First-principles data

1. Zn3(AsO4)2·4H2O in P-1: r2SCAN mean phonon frequency (Zn) 175 cm-1, mean phonon frequency (H) 1697 cm-1, mean phonon frequency (As) 328 cm-1, mean phonon frequency (O) 447 cm-1
2. CsPbI2Br in I4/mcm: r²SCAN+rVV10 electron effective mass 0.28 m_e
3. Co4SnSb12(211) surface in Im-3, terminated by 2 Sb over Sb: r2SCAN work function 4.66 eV
4. Na3Rh2NpS6 in C2/m: r2SCAN computed least direct gap 0.46 eV, computed band gap with spin-orbit coupling 0.22 eV
5. LiGe3N4 in Pbca: HSE06 computed least direct gap 4.00 eV
6. tetragonal Mg2TiO4, H in an interstitial position: r²SCAN with HSE06 band edges unpaired electrons (charge +1) 0.00, unpaired electrons (charge 0) 1, unpaired electrons (charge -1) 0.00
7. TaSiAs in P4/nmm: Eliashberg theory (on r²SCAN's linear response, with PBEsol's spin-orbit correction) Sommerfeld coefficient γ in r2SCAN, with any correction for spin-orbit coupling 2.24 mJ/(mol K²), superconducting temperature by anisotropic Eliashberg theory in r2SCAN, with any correction for spin-orbit coupling 0.0 K, electron-phonon coupling λ 0.28, superconducting temperature by isotropic Eliashberg theory in r2SCAN, with any correction for spin-orbit coupling 0.0 K, product of λ and the phonons' mean square energy in r2SCAN, with any correction for spin-orbit coupling 179 meV², logarithmic mean energy of the phonons that couple in r2SCAN, with any correction for spin-orbit coupling 19.6 meV
8. Co4P3S in Pm, (101) surface: r²SCAN+rVV10 surface energy 1.25 J/m2
9. K2LiGeBr5 in Cmc21: r²SCAN+rVV10 energy above hull 20 meV/atom, cohesive energy 3.12 eV/atom, density 3.50 g/cm³
10. Ag3(AsF6)I2 in C2/m: r²SCAN+rVV10 nearest neighbours (As–F) 1.74 Å, nearest neighbours (Ag–I) 2.67 Å
11. a-Ge30Te43Se27 (at.%): r2SCAN (remark: a learned potential made the glass) static dielectric constant 20.405
12. HfSnO4 in P2/c: r2SCAN mean surface energy of the equilibrium shape 1.48 J/m², share of the equilibrium shape on its main form of face 29 %, flatness of the equilibrium shape 1.06, elongation of the equilibrium shape 1.09, sphericity of the equilibrium shape 0.935, formation energy of a 5 nm particle -2.662 eV per atom
13. Mg3YCu3(0001) surface in P63/m, 6.5 Å film: r2SCAN (remark: doubtful) density of states within about 0.2 eV of the Fermi level 0.456 states/eV per atom
14. Cs2AgFeCl6 in Fm-3m: HSE06 computed band gap 2.17 eV [lab value: band gap 1.6 eV (cubic double perovskite, UV-Vis diffuse reflectance)]
15. orthorhombic MgSiN2 in Pna21, temperature: 300, grain: 1000: HSE06 lattice thermal conductivity in its best direction at 300 K by the Boltzmann equation in HSE06 61.18 W/(m K), mean lattice thermal conductivity with one isotope of each element at 300 K by the Boltzmann equation in HSE06 61.18 W/(m K), share of the heat-carrying phonons' scattering that is by four-phonon collisions at 300 K by the Boltzmann equation in HSE06 2.2 %, free path beyond which half of the heat is carried at 300 K by the Boltzmann equation in HSE06 217.0 nm, lattice thermal conductivity along a at 300 K by the Boltzmann equation in HSE06 53.50 W/(m K), lattice thermal conductivity along b at 300 K by the Boltzmann equation in HSE06 61.18 W/(m K) [lab value: thermal conductivity 23 W/(m K) (polycrystal, 300 K)]
16. PbIBr in Pnma, Tl incorporated on the Pb sublattice, in the growth that favours it most: r²SCAN+rVV10 with HSE06 band edges formation energy with Fermi level at valence band top (charge +1) 1.31 eV, formation energy with Fermi level at valence band top (charge 0) 1.76 eV, formation energy with Fermi level at valence band top (charge -1) 2.30 eV
17. Mg2Mn3O7 in P-1: HSE06 sizes of the largest moments within atomic spheres (Mn) 3.26 μB
18. TiPt2Al in P4/mmm: PBEsol (remark: without LO-TO splitting) highest zone-center phonon 344 cm-1
19. Mn2SiO4 olivine: r²SCAN+U largest atomic moment 4.26 μB, magnetisation 0.00 T, lead of parallel spins over the best other order -22.9 meV per magnetic atom [lab value: ordered moment 2.56 μB (tephroite, single crystal, for Mn, 20 K, M1 site, antiferromagnetic component, in applied magnetic field, polarized neutron diffraction)]
20. Hg2NpO4 in P-1: HSE06 computed band gap 2.08 eV
21. Sc3NiZn2 in P-3m1: vdW-DF2 density of states within about 0.2 eV of the Fermi level 0.791 states/eV per atom
22. α-BaB2O4(10-17) surface, terminated by O over O (out of BO), B, BaO2, B (out of BO) and 2 O, from the bulk band edges: HSE06 surface ionization energy 7.61 eV
23. wurtzite BeSe: r2SCAN spontaneous polarisation 69.8 μC/cm², switching barrier upper bound 204 meV/atom, polar well depth upper bound 204 meV/atom, ideal switching field upper bound 51.0 MV/cm, non-polar reference's energy above the crystal 204 meV/atom
24. LaYCu2Si2 in P-3m1: HSE06 (remark: doubtful: it includes the strain energy of another functional's geometry) formation energy -0.71 eV/atom
25. Y4Bi2AsP in P2/m: r²SCAN+rVV10 (remark: metallic, and in good metals electrons carry most of the heat) bulk over shear modulus 1.60, longitudinal sound speed 4.45 km/s, transverse sound speed 2.60 km/s, mean sound speed 2.88 km/s, Debye temperature 286 K, minimum lattice thermal conductivity 0.60 W/(m K)
26. RbAmW2O8 in C2/c: r2SCAN energy above hull 0.0 meV/atom, cohesive energy 6.11 eV/atom, density 8.19 g/cm³, formation energy with spin-orbit coupling -2.633 eV/atom
27. Sr2CuZn2P3 in P63/mmc: r2SCAN bulk over shear modulus 1.45, longitudinal sound speed 5.40 km/s, transverse sound speed 3.24 km/s, mean sound speed 3.59 km/s, Debye temperature 390 K, minimum lattice thermal conductivity 0.88 W/(m K)
28. YMg4Cu in Cmmm: r2SCAN density 3.15 g/cm³, energy above competing phases -3 meV/atom, cohesive energy 2.61 eV/atom, states at Fermi level 0.49 per eV per atom
29. Cu2CdSiSe3S in Pmn21, temperature: 300: Boltzmann equation in the hybrid HSE06 mean lattice thermal conductivity at 300 K by the Boltzmann equation in HSE06 2.96 W/(m K), lattice thermal conductivity in HSE06 at 300 K in the worst direction 2.47 W/(m K), ratio of the best direction's lattice thermal conductivity to the worst's at 300 K by the Boltzmann equation in HSE06 1.31, mean width of the phonons, as a share of their frequency, at 300 K by the Boltzmann equation in HSE06 3.46 %, share of the lattice thermal conductivity that is tunnelling between modes at 300 K by the Boltzmann equation in HSE06 3.75 %
30. monoclinic NaSbS2, Yb incorporated on the Na sublattice: r²SCAN with HSE06 band edges (remark: further charges may be stable) unpaired electrons (charge +2) 1, unpaired electrons (charge +1) 0.00
31. α-NaFeO2-type KBiS2, F incorporated on the S sublattice, in the growth that favours it most: r²SCAN+rVV10 with HSE06 band edges formation energy with Fermi level at valence band top (charge +1) -0.81 eV, formation energy with Fermi level at valence band top (charge -1) 3.15 eV
32. RbPbPS4 in P212121, holes: HSE06 with spin–orbit coupling highest power factor over relaxation time (300 K) 14 ×10¹⁰ W/(m K² s), highest power factor over relaxation time (600 K) 20 ×10¹⁰ W/(m K² s), highest power factor over relaxation time (900 K) 25 ×10¹⁰ W/(m K² s)